| compound | space group | system | theory | remark | result | experiment |
|---|---|---|---|---|---|---|
| Ca3RuO6 (calcium ruthenium oxide) | R-3 | at 600 K | r2SCAN | - | size of cubic forces relative to harmonic forces in per cent for classical thermal motion 23; four-phonon share of heat-carrying phonon scattering in per cent 7; percent of lattice heat conduction due to interband phonon tunneling 18 | - |
| Fe3Pd3Pt2 intermetallic | Cmmm | - | r2SCAN | - | avg. Bader vol. (Fe) 10.5 Å³; avg. Bader vol. (Pd) 15.2 Å³; avg. Bader vol. (Pt) 18.2 Å³ | - |
| ZrTaSi (zirconium tantalum silicide) | I4/mmm | - | PBEsol | - | softest optical mode frequency at q = 0 (negative if unstable) 137.5 cm⁻¹ | - |
| CaZrP2 (calcium zirconium phosphide) | R3m | - | PBEsol | - | Debye temperature Θ_D from the average sound velocity 418.1 K | - |
| SrAg9Al2 intermetallic | I41/amd | (101) slab | r2SCAN | - | γ_surf 0.9 J/m^2 | - |
| Sm2TiO5 | Pnma | - | r2SCAN | - | wavenumber of the highest-lying longitudinal polar phonon 874 cm⁻¹ | - |
| Be2GeSiAs4 | I-4 | mobile holes (h⁺) | r2SCAN + SOC | The undoped crystal's own electrons and holes change the coefficient by 10 μV/K or more up to 10¹⁸ per cm³ at 900 K, and the second set's often at heavier doping and lower temperature too. Those values hang on the gap, and on giving electrons and holes the same relaxation time. r2SCAN usually makes a gap too narrow. HSE06 gives these bands a gap of 1.15 eV | S (900 K, doping 1e+18 cm⁻³) 513 uV/K; S (900 K, doping 1e+19 cm⁻³) 430 uV/K; S (900 K, doping 1e+20 cm⁻³) 245 uV/K; S (900 K, doping 1e+21 cm⁻³) 102 uV/K | - |
| Sr2IrInC (strontium iridium indium carbide) | P4/mmm | 193Ir Mössbauer spectrum | r2SCAN | - | Ir Mössbauer shift δ (w.r.t. Ir metal) 1.30 mm/s | - |
| Ti3Mn2Si3 (titanium manganese silicide) | Cmcm | - | r2SCAN | - | G-modulus 83.2 GPa; Young's modulus 205 GPa; Poisson ratio (ν) 0.23; ρ 4.87 g/cc; bulk modulus under hydrostatic loading 124 GPa; universal anisotropy index A^U 0.63 | - |
| MoTiSiGe | Pmm2 | - | LDA | - | DOS within ~0.4 eV of E_F 0.658 states/eV per atom | - |
| Dy2CoGe2 (dysprosium cobalt germanide) | C2/m | (001) slab, Dy termination above Ge | r2SCAN | 4f moments left out | site-projected magnetic moment of the outermost Co atoms 1.26 Bohr magnetons | - |
| BeZnGe2N4 | I-4 | - | HSE06 | - | smallest HSE06 direct gap between the first and second conduction bands near the band edge (up to 5 eV) 0.68 eV | - |
| Ti2NiP (titanium nickel phosphide) | P21/m | - | r2SCAN | - | 3d-projected local density of states at the Fermi level per eV per titanium atom 0.89; 3d-projected local density of states at the Fermi level per eV per nickel atom 0.38; 3p-projected local density of states at the Fermi level per eV per phosphorus atom 0.072 | - |
| Co2PS3 | P21 | - | r2SCAN | - | resistivity × MFP, worst axis 110 ×10⁻¹⁶ Ω m²; current spin polarisation P 100 % | - |
| Ti2ZnPb intermetallic | P4/mmm | - | PBEsol+DMFT | - | largest long-lived d-shell local moment in the paramagnetic state 0.363 Bohr magnetons; largest instantaneous d-shell magnetic moment 1.715 Bohr magnetons; quasiparticle mass enhancement 1/Z 1.389 | - |
| Mg2Co3O8 (magnesium cobalt oxide) | P63mc | - | r2SCAN+U | - | G-modulus 71.5 GPa; Young's modulus 187 GPa; Poisson ratio (ν) 0.31; ρ 4.60 g/cc; bulk modulus under hydrostatic loading 160 GPa; universal anisotropy index A^U 0.45 | - |
| Rb3LaAc2O6 (rubidium lanthanum actinium oxide) | C2/m | - | r2SCAN | - | average Bader charge of Rb 0.80 e; average Bader charge of La 2.05 e; average Bader charge of Ac 2.17 e; average Bader charge of O -1.47 e | - |
| CdAlSbS | R3m | interstitial H | HSE06 | - | (+/-) defect level above the top of the valence band 0.70 eV; (+/-) defect level below the bottom of the conduction band 0.34 eV | - |
| Sr2Sn3Ge | Imm2 | - | r2SCAN | - | Im ε_inter at ħω = 0.5 eV 21; Im ε_inter at ħω = 0.75 eV 37; Im ε_inter at ħω = 1 eV 22; Im ε_inter at ħω = 1.25 eV 14; Im ε_inter at ħω = 1.5 eV 12; Im ε_inter at ħω = 2 eV 14 | - |
| MgGeN2 | I-42d | at 9 GPa | v2-sregTM | - | theoretical smallest direct gap 3.195 eV | MgGeN2 (Pna21): band gap 4.28 eV (film, optical transmittance) |
| MnFe6Ge (manganese iron germanide) | P-6m2 | - | r2SCAN | - | magnetic moment per atom 1.3 μ_B/atom | - |
| Fe3PdP8 (iron palladium phosphide) | P2/m | - | r2SCAN | - | magnetic moment per atom 0.1 μ_B/atom | - |
| AlSb (aluminum antimonide) | F-43m | - | HSE06 + SOC | - | equilibrium electron-hole pair density of the undoped crystal at 900 K 6e+15 per cm³ | - |
| barium stannate/potassium tantalate heterostructure, strained to PrScO3 (001) | - | - | a dielectric-dependent hybrid + SOC | - | valence band lineup (first layer measured from the second layer) -0.426 eV; theoretical E_g(first layer) 3.555 eV; theoretical E_g(second layer) 3.677 eV | - |